Simulation summary

crystal	space group	system	lab value	method	remark	result
GaZn2CuY4	R-3m, #166	-	-	r2SCAN	-	ω_p 3.77 eV; Fermi-surface rms average of v_F 3.94 ×10⁵ m/s; figure of merit ρ_0λ 14.6 ×10⁻¹⁶ Ω m²; ħω_p,min 3.74 eV; ħω_p (max) 3.82 eV; product of resistivity and electron mean free path along the most favourable axis 14.6 ×10⁻¹⁶ Ω m²
Ag2TeSe4	Pbam, #55	-	-	r2SCAN+rVV10	-	D(E_F) 0.50 per eV per atom
red ZnP2	-	-	bulk modulus = 63.6 GPa (single crystal, ultrasonic velocities)	r2SCAN	-	dω_max/dP 5.3 cm-1/GPa; Gruneisen parameter of the highest phonon mode 0.86; lowest Grüneisen parameter among modes from 50 cm-1 upward -0.3; B_0 77 GPa
ZnTlRbF6	P312, #149	-	-	r2SCAN shifted to the HSE06 gap	-	lowest photon energy with direct absorption coefficient α_dir ≥ 1 μm⁻¹ 5.68 eV; calculated optical absorption onset relative to E_g 0.52 eV; lowest photon energy with direct absorption coefficient α_dir ≥ 10 μm⁻¹ 6.73 eV; direct absorption coefficient at 589 nm 0.00 per μm; photovoltaic efficiency limit of a 0.5 μm film from direct optical transitions 0.0 %
ordered ferroelectric ZrHfO4	-	interstitial Co diffusion, neutral charge state, unpaired electrons: 1	-	HSE06	this method missed its lab check	migration barrier along [1 0 0] 1.67 eV
La3CaTe4	Cmmm, #65	-	-	r2SCAN+rVV10	-	calculated energy band gap 0.0 eV
YGdRb2Se4	P-3m1, #164	-	-	r2SCAN+rVV10	-	average spin moment per Gd atom including induced moments 7 μ_B
P-6m2 WC(11-20) on Pnma NdBO3(100)	-	-	-	r2SCAN+rVV10 with HSE06 band edges	this method failed a lab check: a barrier's change between two metals on one substrate; 4f levels left out	barrier height Φ_Bn 2.39 eV; barrier height Φ_Bp 4.03 eV
Ca4N2HBr	R-3m, #166	-	-	r2SCAN shifted to the HSE06 gap	-	static refractive index n(0) 2.13; high-frequency dielectric constant 4.53; RI at 589 nm 2.24; Δn(λ → ∞) 0.053; optical anisotropy Δn (589 nm) 0.072; Abbe number V_d 13
single-layer platinum diselenide/rhodium (111) interface	-	-	-	r2SCAN+rVV10	-	unrelaxed work of separation W_sep 1.90 J/m^2; out-of-plane spacing between the 2D layer and the electrode 2.21 angstrom; WF of the contact 5.22 eV; shift of the vacuum level caused by the 2D overlayer -0.115 eV
LaCa3Se4	Cmmm, #65	-	-	vdW-DF2	doubtful: it includes the strain energy of another functional's geometry	ΔE_f -2.1 eV/atom
CaCoTe2O8	Cmmm	-	-	r2SCAN+U	-	magnetic moment 0.0 μ_B/atom
U4SbPN4	Cmmm, #65	-	-	SevenNet-l3i5 (machine-learned potential)	-	polycrystalline shear modulus in the Voigt-Reuss-Hill approximation 33.51 GPa; E_VRH 90.76 GPa; highest Γ-point phonon frequency of the simulation cell 559.3 1/cm; energy relative to the composition-weighted average of U2SbN2 and U2PN2 in their I4/mmm forms 29.05 meV atom⁻¹; Poisson's ratio (Voigt–Reuss–Hill average) 0.354; longitudinal acoustic velocity (polycrystalline average) 3.668 km/s
SnHgCuNaS4	I-4, #82	-	-	r2SCAN	-	mass per unit volume 4.647 g cm⁻³; average nearest-neighbor distance 2.401 angstrom; lattice constant a 5.794 angstrom; cell parameter along the c axis 11.37 angstrom; avg. NN distance at the Na site (4 neighbors) 2.672 angstrom
Sr6As2PS	P21/c, #14	-	-	r2SCAN+rVV10	-	ΔE_f -1.4 eV/atom
CdBiTlTe3	P21/m, #11	-	-	r2SCAN+rVV10	-	distance to the convex hull 34 meV atom⁻¹; cohesive energy (E_coh) 2.66 eV/atom; mass per unit volume 7.30 g cm⁻³; energy of formation including the spin-orbit interaction -0.307 eV/atom
Zn2GeSiN4	P21, #4	Ge vacancy, atomic chemical potentials pinned by the products of host decomposition	-	r2SCAN with HSE06 band edges	-	energy of defect formation with the Fermi level at the gap centre 7.17 eV
post-perovskite NaZnF3	Cmcm	neutral Na vacancy, 30-atom cell	-	HSE06	doubtful	calculated largest energy gap near the Fermi level 6.324 eV; M_tot per cell 1 μ_B
VUCsO6	P21/c, #14	-	refractive index = 2.49 (at 589 nm, middle principal value, synthetic anhydrous analogue of margaritasite)	r2SCAN shifted to the HSE06 gap	-	static refractive index n(0) 1.93; high-frequency dielectric constant 3.71; RI at 589 nm 1.98; Δn(λ → ∞) 0.056; optical anisotropy Δn (589 nm) 0.037; Abbe number V_d 22
Pt2SrSb2(001) surface	P4/nmm, #129	outermost layer half a plane of Sr, subsurface Sb and, on the other side, outermost layer half a plane of Sr, subsurface Pt	-	r2SCAN	-	γ_avg 0.99 J/m^2; tensile surface stress averaged over both faces and all in-plane directions -0.5 N/m
Cr2MgPbO8	P-3m1, #164	-	-	r2SCAN	-	ΔE_f -2.0 eV/atom
BiInPt5	P4/mmm, #123	-	-	r2SCAN	-	distance between the nearest platinum and bismuth atoms 2.80 angstrom; distance between the nearest platinum and indium atoms 2.83 angstrom; shortest Pt–Pt bond length 2.83 angstrom
GaNi2Ge	P21, #4	-	-	r2SCAN	-	Ge 4s orbital occupancy per atom 1.4; normalized first moment of the occupied Ge 4s projected density of states about E_F -9.63 eV; Ge 4p orbital occupancy per atom 2.9; normalized first moment of the occupied Ge 4p projected density of states about E_F -5.03 eV
As2TeSe2	C2/m	electrons	-	HSE06 + spin-orbit coupling	-	highest power factor normalised by the relaxation time at 300 K with a Seebeck coefficient of magnitude no less than 100 microvolts per K 6.8 ×10¹⁰ W/(m K² s); highest power factor normalised by the relaxation time at 600 K with a Seebeck coefficient of magnitude no less than 100 microvolts per K 16 ×10¹⁰ W/(m K² s)